Q: What does r2SCAN give for AlF3 [Cmmm]?
A: The volume is 12 Å³ per atom.
In experiments on AlF3 (R-3c), the volume is 10.90 Å³/atom (diffraction).

Q: What does non-SCC DFTB+LJ (tight binding) give for the (111) surface plane of diamond (carbon) (10.3-Å-thick slab passivated with hydrogen)?
A: The calculated smallest direct gap is 8.098 eV.
In the lab, bulk C (diamond, Fd-3m) shows a smallest direct gap of 7.3 eV (298 K).

Q: What does r2SCAN give for TlSr2NiO5 [P4/mmm]?
A: The energy of formation is -1.9 eV per atom.

Task: estimate the HSE06 result for trigonal calcium metatantalate [P-31m].
Answer: calculated band gap 5.8 eV
In the lab, CaTa2O6 (phase not stated) shows a band gap of 4.0 eV.

Task: estimate the r2SCAN+U fit to orders, Monte Carlo result for triclinic VNbF6 [P-1].
Answer: Curie temperature by the fit to orders 44 K

Task: estimate the revTPSS result for MnNiSeTe [P3m1] (remark: doubtful).
Answer: density of states within about 0.4 eV of the Fermi level 0.431 states/eV per atom, spin polarisation near the Fermi level 35.14 % and largest spin moment on one atom 3.880 μB

Q: What does PBE give for Y2ScGaN4 [R-3m]?
A: The mean electron mass is 0.31 electron masses.

Q: What does r2SCAN give for KNaPb2O3 [P1]?
A: The energy of formation is -1.4 eV per atom.

Task: estimate the MACE-MPA-0 (machine-learned potential) result for rhombohedral AuPt [R-3m].
Answer: lowest optical phonon at the zone centre (negative if imaginary) 60.57 cm⁻¹

Q: What does HSE06@PBE give for hexagonal ZnMgO2 [P-6m2] (biaxially strained by -2% in the (0001) plane)?
A: The calculated smallest direct gap is 3.906 eV.
As measured, ZnMgO2 (alloy, P63mc) has a band gap of 4.5 eV (film).

Q: What does r2SCAN give for Ti2RhIr [P4/mmm]?
A: The volume is 15 Å³ per atom.

Q: What does HSE06 give for ZnGeF6 [P42nm]?
A: The net moment is 0.0 μB per atom.

Q: What does revTPSS give for tetragonal Sn3Ge2 [P4/mbm] (+1% [110] uniaxial strain)?
A: The calculated band gap is 0.0 eV.

Q: What does r2SCAN give for tetragonal BiNi2Y5 [I4/mcm]?
A: The density is 6.39 g/cm³, the cohesive energy is 4.50 eV/atom and the states at Fermi level is 0.85 per eV per atom.

Q: What does PBEsol give for sphalerite zinc(II) selenide?
A: The shear modulus (Hill average) is 28.82 GPa, the Young's modulus (Hill average) is 75.37 GPa, the elastic constant C11 is 89.30 GPa, the elastic constant C12 is 53.43 GPa and the elastic constant C44 is 39.59 GPa.
In experiments on it, the shear modulus is 29.1 GPa, the Young's modulus is 70 GPa (CVD material), the C11 is 81 GPa (cubic, 293 K), the C12 is 48.81 GPa (single crystal) and the C44 is 39.6 GPa (cubic).

Task: estimate the HSE06 result for Na3NbSe4 [P-43m].
Answer: energy of formation -1.1 eV per atom

Task: estimate the PBEsol result for Cu3Ni [P-6m2].
Answer: elastic Debye temperature 399.0 K

Task: estimate the HSE (33% exact exchange) with charged-cell correction result for GaP, doped with 10^17.7 cm⁻³ Be, grown at 850 °C with anion share 0.45 and 10^−1 bar of hydrogen, annealed at 550 °C.
Answer: acceptor level 0.0392 eV

Task: estimate the r2SCAN result for rhombohedral InSbSe2 [R-3m].
Answer: volume 27 Å³ per atom

Task: estimate the r2SCAN+rVV10 result for hexagonal PdSrP [P6_3/mmc].
Answer: net moment 0.0 μB per atom

Task: estimate the r2SCAN+rVV10 result for the delta-tungsten mononitride (11-20) surface [P-6m2] (7.2 Å thin film).
Answer: calculated band gap 0.0 eV

Q: What does PBEsol+DMFT at 600 K give for infinite-layer SrFeO2 [P4/mmm] (double counting: following, kelvin: 600)?
A: The magnetic ions' share of the states at the poorer edge of the gap by DMFT, taken as 0 if there is no gap or a wide band sets it is 0.0 %.

Q: What does HSE06 give for ThSiO4 [I41/a]?
A: The calculated band gap is 6.8 eV.

Task: estimate the r2SCAN result for hexagonal ThN6 [P6_3/m].
Answer: least plasma energy over polarisations 1.15 eV, share of sunlight that a flat surface absorbs 55 %, plasmonic quality −ε1/ε2 at 800 nm 0.46, reflectance at 800 nm 46 %, transmittance of daylight through a film 10 nm thick 61 % and contrast of the reflectance between polarisations at 800 nm 20 points

Q: What does PBEsol give for rock-salt scandium monosulphide [Fm-3m]?
A: The electrons' mean free path at 300 K is 3.131 nm.

Task: estimate the HSE06 result for Li8SnO6 [Cm].
Answer: net moment 0.0 μB per atom

Task: estimate the the Bethe-Salpeter equation (on r2SCAN's bands) result for K3BP2 [Immm].
Answer: binding energy of the lowest singlet exciton by the Bethe-Salpeter equation 0.933 eV, height of the first bright exciton above the lowest singlet 620 meV, separation of the lowest singlet from the first that isn't dark 620 meV and height of the lowest singlet exciton above the lowest triplet 275.6 meV

Q: What does r2SCAN give for GaSb grown in a hydrogen ambient (10^−1 bar, 700 °C, anion share 0.6) with Zn at a doping level of 10^20.37 cm⁻³ and given a post-growth anneal at 400 °C?
A: The log10 of the holes per cm³ is 20.37, the acceptor level is 0.0106 eV and the supersaturation is -0.333 eV.

Task: estimate the MACE-MPA-0 (machine-learned potential) result for tetragonal Ru2NbTa [P4/mmm].
Answer: volume 16 Å³ per atom

Q: What does r2SCAN give for Si(BO3)Cl [P-1]?
A: The net moment is 0.0 μB per atom.

Q: What does PBEsol give for tetragonal Pt2CrV [P4/mmm]?
A: The largest atomic moment is 2.37 μB, the magnetisation is 0.00 T, the size of the spin polarisation at Fermi level is 0.0 % and the lead of parallel spins over the best other order is -276 meV per magnetic atom.

Q: What does r2SCAN+rVV10 give for monoclinic TaNi2Te2 [C2/m] (spin-restricted)?
A: The volume is 19 Å³ per atom.
When TaNi2Te2 (Pnma) is measured, the volume is 19.68 Å³/atom (diffraction).